Simulation summary

[r2SCAN] PdP2 in C2/c: strongest Raman line = 363 cm-1, strongest Raman line percent of area = 41, strongest Raman line efficiency = 11000 ×10⁻⁹ per cm per sr, total Raman efficiency = 26000 ×10⁻⁹ per cm per sr, mean electronic permittivity = 18.50
[r2SCAN] BaNd2PtO5 in P4/mbm: strongest Raman line = 177 cm-1, strongest Raman line percent of area = 51, strongest Raman line efficiency = 200 ×10⁻⁹ per cm per sr, total Raman efficiency = 390 ×10⁻⁹ per cm per sr, mean electronic permittivity = 5.22
[r2SCAN+rVV10 and r2SCAN] defect chalcopyrite ZnGa2Te4: strongest Raman line = 107 cm-1, strongest Raman line percent of area = 52, strongest Raman line efficiency = 10000 ×10⁻⁹ per cm per sr, total Raman efficiency = 19000 ×10⁻⁹ per cm per sr, mean electronic permittivity = 9.07
[r2SCAN] La3YSc4O12 in Pm: strongest Raman line = 212 cm-1, strongest Raman line percent of area = 9, strongest Raman line efficiency = 41 ×10⁻⁹ per cm per sr, total Raman efficiency = 450 ×10⁻⁹ per cm per sr, mean electronic permittivity = 4.56
[r2SCAN] alpha-LiIO3: strongest Raman line = 790 cm-1, strongest Raman line percent of area = 29, strongest Raman line efficiency = 560 ×10⁻⁹ per cm per sr, total Raman efficiency = 1900 ×10⁻⁹ per cm per sr, mean electronic permittivity = 3.44; vs observed: electronic permittivity 3.06 (along c, measured optical dielectric tensor)
[r2SCAN] MgGaF5 in C2221: strongest Raman line = 594 cm-1, strongest Raman line percent of area = 30, strongest Raman line efficiency = 9.0 ×10⁻⁹ per cm per sr, total Raman efficiency = 30 ×10⁻⁹ per cm per sr, mean electronic permittivity = 2.13
[r2SCAN] foordite (SnNb2O6): strongest Raman line = 782 cm-1, strongest Raman line percent of area = 38, strongest Raman line efficiency = 4300 ×10⁻⁹ per cm per sr, total Raman efficiency = 11000 ×10⁻⁹ per cm per sr, mean electronic permittivity = 6.22
[r2SCAN] ScPt2Al in Fm-3m: strongest Raman line = 62 cm-1
[r2SCAN+rVV10 and r2SCAN] SnP2S6 in R3: strongest Raman line = 262 cm-1, strongest Raman line percent of area = 63, strongest Raman line efficiency = 5300 ×10⁻⁹ per cm per sr, total Raman efficiency = 8300 ×10⁻⁹ per cm per sr, mean electronic permittivity = 6.22; vs observed: electronic permittivity 6.645 (single crystal, in the basal plane, constant term A)
[r2SCAN] PdBi in P63/mmc: strongest Raman line = 87 cm-1
[r2SCAN] Ba3SrMg4F16 in Cm: strongest Raman line = 266 cm-1, strongest Raman line percent of area = 14, strongest Raman line efficiency = 3.1 ×10⁻⁹ per cm per sr, total Raman efficiency = 21 ×10⁻⁹ per cm per sr, mean electronic permittivity = 2.19
[r2SCAN] Al2GeS in I-42d: strongest Raman line = 318 cm-1, strongest Raman line percent of area = 77, strongest Raman line efficiency = 7500 ×10⁻⁹ per cm per sr, total Raman efficiency = 9700 ×10⁻⁹ per cm per sr, mean electronic permittivity = 8.90